Laboratory data

| composition | unit-cell volume, experimental |
|---|---|
| C5H3O3NS (Pna21, Z = 4, 100 K, diffraction) | 613.8 Å³, or 11.80 Å³ per atom |
| Tl2PtCl6 (Fm-3m, 36 atoms per cell, 298 K, X-ray powder diffraction) | 935.2 Å³, or 25.98 Å³ per atom |
| CeSiRh2 (Cmcm, 16 atoms per cell, diffraction) | 291.4 Å³, or 18.22 Å³ per atom |
| Ba3CoSb2O9 (hexagonal, stacked triangular lattice, P63/mmc, Z = 2, single crystal, neutron diffraction) | 429.4 Å³, or 14.31 Å³ per atom |
| BeS (zincblende, F-43m, 8 atoms per cell) | 114.3 Å³, or 14.29 Å³ per atom |
| C2ON5 (P212121, 64 atoms per cell, 100 K, diffraction) | 786.8 Å³, or 12.29 Å³ per atom |
| Mo3Ir (Cr3Si type (A15), Pm-3n, Z = 2) | 123 Å³, or 15.37 Å³ per atom |
| KCrF3 (tetragonal distorted perovskite, I4/mcm, Z = 4) | 291.6 Å³, or 14.58 Å³ per atom |
| MgZn2 (MgZn2 type (C14), P63/mmc, 12 atoms per cell) | 202 Å³, or 16.83 Å³ per atom |
| AuIn2 (CaF2 type, Fm-3m, 12 atoms per cell) | 277 Å³, or 23.09 Å³ per atom |
| LaCoB5O10 (P21/c, 68 atoms per cell, diffraction) | 651.9 Å³, or 9.59 Å³ per atom |
| GaSb (zincblende, F-43m, Z = 4, 298 K) | 226.5 Å³, or 28.32 Å³ per atom |